1. ScZrRhPd (space group F$\bar{4}$3m): linear response in PBEsol electron-phonon coupling λ 0.81
2. CaAlSi (space group P63/mmc): linear response in r²SCAN electron-phonon coupling λ 0.66
3. CaBe2Ge2-type YIr$_2$Si$_2$: linear response in r²SCAN electron-phonon coupling λ 0.58
4. Zr$_4$CN$_3$ (space group Pm$\bar{3}$m): linear response in PBEsol electron-phonon coupling λ 0.54
5. D022-TiGa3 (space group I4/mmm): linear response in r²SCAN electron-phonon coupling λ 0.23
6. Ti2AuC (space group P63/mmc): linear response in PBEsol electron-phonon coupling λ 0.56
7. TiCuP (space group Pnma): linear response in r²SCAN electron-phonon coupling λ 0.14
8. Pt$_2$ZnGa (space group P4/mmm): linear response in r²SCAN electron-phonon coupling λ 0.48
9. ZrAu2Zn (space group P4/mmm): linear response in PBEsol electron-phonon coupling λ 0.53
10. Zr$_2$Pd (space group I4/mcm): linear response in PBEsol electron-phonon coupling λ 0.84
11. CoTe$_2$ (cobalt ditelluride) (space group Pnnm): linear response in PBEsol electron-phonon coupling λ 0.39
12. ThPd2 (space group I4/mmm): linear response in PBEsol electron-phonon coupling λ 0.17
13. AlLa4Cl3 (space group Pm-3m): linear response in PBEsol electron-phonon coupling λ 0.46
14. Ba$_2$N (dibarium nitride) (space group R$\bar{3}$m): linear response in PBEsol electron-phonon coupling λ 0.54
15. ZrNb$_3$ (space group Fm$\bar{3}$m): linear response in PBEsol electron-phonon coupling λ 2.39 [experiment: ZrNb3 (alloy, Im-3m): electron–phonon coupling constant = 1.3 (proximity electron tunnelling spectroscopy)]
16. TiMoB (space group Cmcm): linear response in PBEsol electron-phonon coupling λ 0.29